Simulation summary

We ran GGA-PBEsol on InGaAlP3 in P3m1 and found that its bulk modulus B0 is 78 GPa. We ran GGA-PBE on orthorhombic Mg2Pd in Pnma and found that its density ρ is 4.77 g/cm3, its E_hull (compound itself excluded from the hull) is 11 meV atom⁻¹, its crystal binding energy relative to isolated atoms is 2.76 eV per atom and its D(EF) is 0.37 per eV per atom. When D022 NbPd3 in I4/mmm is calculated with GGA-PBEsol (remark: without LO-TO splitting), the ω_max(Γ) is 211 cm^-1. When rhombohedral CdCS3 in R-3c is calculated with r²SCAN, the electron effective mass is 0.53 m₀. We ran SCAN on BaTi2SnO6 in P4/mmm (on the lattice of SrTi2SnO6) (remark: doubtful) and found that its electron effective mass is 0.65 m₀. We ran r²SCAN on tetragonal TiWN in P4/nmm and found that its calculated energy gap is 0.00 eV. When rhombohedral ZrCo3B2 in R-3m is calculated with GGA-PBE, the density ρ is 7.83 g/cm3, the E_hull (compound itself excluded from the hull) is -68 meV atom⁻¹, the crystal binding energy relative to isolated atoms is 6.21 eV per atom and the D(EF) is 0.45 per eV per atom. We ran r²SCAN+U on tetragonal LiMn2F5 in I4_1/amd and found that its volume is 14.3 Å3/atom. When hexagonal CuRhO2 in P6_3/mmc is calculated with r²SCAN, the Debye average elastic wave velocity (vm) is 2.90 km/s, the maximum sound velocity over all directions is 7.80 km/s, the slowest speed of sound in any crystal direction is 1.94 km/s, the polycrystalline acoustic impedance is 41.8 MRayl and the minimum lattice thermal conductivity at 300 K (Cahill model) is 1.03 W/(m·K). When tetragonal ScAlAs2 in P-4m2 is calculated with r²SCAN, the volume is 25.6 Å3/atom. When L21 YPd2Sn is calculated with r²SCAN, the width of the hyperbolic energy window is 0.00 eV, the chroma C* is 31, the CIE 1976 lightness (L*) is 78, the a* is -5, the colour coordinate b* is 31 and the minimum ħω_p over polarizations is 4.56 eV. When a 2D sheet of tetradymite-type Sb2SeTe2 (3-layer slab) is calculated with revPBE+D3, the conduction band minimum below the vacuum level is 4.31 eV. We ran PBEsol+DMFT at 600 K with U = 3.7 eV, paramagnetic on hexagonal CsNbBr3 in P6_3/mmc (u: 3.7, double counting: following, kelvin: 600) and found that its gap in the paramagnetic DMFT spectral function is 0.0 eV, its largest screened local moment along one axis from paramagnetic DMFT is 2.1 Bohr magnetons and its highest DMFT-calculated instantaneous local moment along the quantization axis is 2.45 Bohr magnetons. When orthorhombic LuZnScTe4 in Imma is calculated with r²SCAN+rVV10, the density ρ is 6.18 g/cm3, the E_hull (compound itself excluded from the hull) is 27 meV atom⁻¹ and the crystal binding energy relative to isolated atoms is 4.12 eV per atom. We ran r²SCAN on hexagonal Mn6Co6BP5 in P-62m and found that its volume is 11.0 Å3/atom. We ran r²SCAN on hexagonal GdCo3Ni2 in P6/mmm and found that its maximum local moment m_max is 7.21 Bohr magnetons, its saturation magnetic polarisation Js is 0.20 T, its unsigned degree of spin polarisation at EF is 74 % and its ferromagnetic stabilization energy relative to the lowest competing magnetic order is -45 meV per magnetic atom. When trigonal CdCu3S2Se2 in P3m1 is calculated with PET-OMAD-S (machine-learned potential), the heat of formation is -0.20 eV per atom. We ran r²SCAN on orthorhombic ZrIn2 in Cmmm and found that its calculated energy gap is 0.00 eV. When beta-SeO2 is calculated with G₀W₀@r²SCAN, before the exciton, the one-shot GW bandgap before subtracting the exciton binding energy is 5.92 eV. We ran r²SCAN+rVV10 on monoclinic PbB2O3F2 in C2/m and found that its density ρ is 6.08 g/cm3 and its crystal binding energy relative to isolated atoms is 5.81 eV per atom. We ran WC on 2H-CuScO2 and found that its calculated minimum direct band gap is 2.333 eV. When CuScO2 (3-layer polytype, R-3m) is measured, the optical gap is 3.88 eV (powder, UV-vis absorption spectra). When monoclinic Ti3GeO8 in Pm (-2% [010] uniaxial strain) is calculated with PET-OMAD-S (machine-learned potential), the volume is 15.9 Å3/atom. When D022 TiAl3 in I4/mmm (at 6 GPa) is calculated with EAM (force field) (remark: doubtful: it relaxed to a cell whose proportions differ from the given one's by over 8%), the volume is 15.9 Å3/atom. We ran r²SCAN on GaAs incorporating 35% AlAs and 10^18.4 zinc atoms per cm³, grown at 800 °C with anion share 0.6 under a hydrogen pressure of 10^−1 bar and subsequently heat-treated at 400 °C (remark: in holes, at the solubility limit) and found that its log10 of the maximum achievable doping in cm⁻³ is 20.41. We ran r²SCAN+rVV10 on cubic Cs3SeF in Pm-3m and found that its density ρ is 4.58 g/cm3, its E_hull (compound itself excluded from the hull) is 13 meV atom⁻¹ and its crystal binding energy relative to isolated atoms is 3.13 eV per atom. When rhombohedral Rb2Fe2OCl6 in R-3m is calculated with r²SCAN+U, the volume is 35.1 Å3/atom. When tetragonal Ni5Be4P in P4/m is calculated with r²SCAN, the density ρ is 6.52 g/cm3, the crystal binding energy relative to isolated atoms is 4.59 eV per atom and the D(EF) is 0.50 per eV per atom. We ran r²SCAN on trigonal Cu2MgHfSe4 in P-3m1 and found that its net spin moment is 0.00 Bohr magnetons per atom. When cubic Li3Cu3Nb2S8 in I2_13 is calculated with r²SCAN, the heat of formation is -1.01 eV per atom. We ran r²SCAN on rhombohedral Zr3NbC2N2 in R-3m and found that its minimum ħω_p over polarizations is 5.73 eV, its integrated solar absorptance A_sol of an optically flat surface is 33 %, its plasmonic figure of merit −ε′/ε″ at 800 nm is 3.50, its optical reflectance for 800 nm light is 88 %, its T_vis (daylight, 10 nm thick film) is 71 % and its ΔR between polarizations at 800 nm is 4 points. When hexagonal MgPdGa in P6_3/mmc is calculated with r²SCAN, the heat of formation is -0.56 eV per atom. We ran PBE, from the optical spectrum on cubic LiScCu2 in Fm-3m (wavelength: 633, thickness: 10) and found that its ωp,intra is 5.77 eV.